DFT results

Task: estimate the r2SCAN result for LaPO4 (P21/c) (at 600 K).
Answer: median phonon mean free path for heat conduction 8.4 nm, median velocity of the phonons responsible for heat conduction 2.7 km/s and median relaxation time of heat-carrying phonons 2.8 ps

Q: What does r²SCAN+U give for the (10$\bar{1}$) WP$_{3}$O$_{9}$ surface (Cc) (P-terminated, with O beneath, from the bulk band edges)?
A: The surface ionization potential (IP) is 5.44 eV.

Task: estimate the PBEsol+DMFT at 600 K result for NaMn$_{3}$V$_{4}$O$_{12}$ (Im$\bar{3}$).
Answer: percentage of magnetic-ion-derived states at the poorer edge of the DMFT gap E$_{g}$, reported as 0 if E$_{g}$ is zero or set by a wide band 0.00 %

Q: What does r²SCAN with HSE06 band edges give for a $\mathrm{K_{Ba}}$ center in Ba$_{2}$NdSbO$_{6}$ (R$\bar{3}$) (remark: 4f levels left out)?
A: The (−1/0) thermodynamic transition level above the valence band edge is 0.80 eV and the (−1/0) thermodynamic transition level below the conduction band edge is 4.92 eV.

Task: estimate the r2SCAN result for Fe$_{5}$ZnAl$_{2}$ (I4/mmm).
Answer: average interband ε₂ between 800 and 2500 nm 37

Task: estimate the r²SCAN + SOC result for C$_{7}$H$_{2}$Ag$_{2}$O$_{6}$ (C2/c).
Answer: undoped electrical conductivity over relaxation time along the best-conducting direction at 900 K 0.00011 ×10¹⁸ per Ω m s, undoped σ/τ along the second-best conducting axis at 900 K 4.8e-05 ×10¹⁸ per Ω m s and smallest eigenvalue of the σ/τ tensor at zero doping and 900 K 3e-05 ×10¹⁸ per Ω m s

Task: estimate the HISS result for the (100) Pt$_{2}$ZnGa$_{2}$ surface (P4/mbm) (10.4 Å film).
Answer: near-Fermi-level density of states (DOS, window half-width ≈ 0.2 eV) 0.359 states/eV per atom

Task: estimate the r2SCAN result for metallic rhodium (R$\bar{3}$m).
Answer: mean atomic volume 13.8 Å3/atom
When Rh (Fm-3m) is measured, the volume is 13.75 Å³/atom (diffraction).